Computed values

KGeBiI₆ (P312, No. 149) by PET-OMat-S+D3(BJ) (machine-learned potential) => heat of formation -0.92 eV atom⁻¹
CuSbF₆ (Fm3̄m, No. 225) by SevenNet-l3i5 (machine-learned potential) => heat of formation -2.06 eV atom⁻¹
La₂SrSe₄ (Pnma, No. 62) by r2SCAN+rVV10 => heat of formation -2.33 eV atom⁻¹
SnBe₂GeAs₄ (I4̄, No. 82) by r²SCAN => heat of formation -0.24 eV atom⁻¹
YCu4Ga (Cmmm) by r²SCAN => heat of formation -0.32 eV atom⁻¹
Al₂₀Ti₂La (Fd3̄m, No. 227) by rev-vdW-DF2 => heat of formation -0.26 eV atom⁻¹
Al₅CuNi₂ (Imm2, No. 44) by BEEF-vdW => heat of formation -0.27 eV atom⁻¹
ScSrBa₂ (F4̄3m, No. 216) by rMS-RPBEl => heat of formation 0.30 eV atom⁻¹
ε-V₄Ag₂O₁₁ (C2/m, No. 12) by r2SCAN+D4 => heat of formation -2.15 eV atom⁻¹
Nb8Tl (Fmmm) by SevenNet-l3i5 (machine-learned potential) => heat of formation 0.13 eV atom⁻¹
wurtzite InP (P6₃mc, No. 186) by r2SCAN+rVV10 => heat of formation -0.34 eV atom⁻¹; vs observed: InP (F-43m): formation enthalpy -75 kJ/mol (298 K, thermochemical tables)
Fe₂SrAsP (I4mm, No. 107) by r²SCAN => heat of formation -0.71 eV atom⁻¹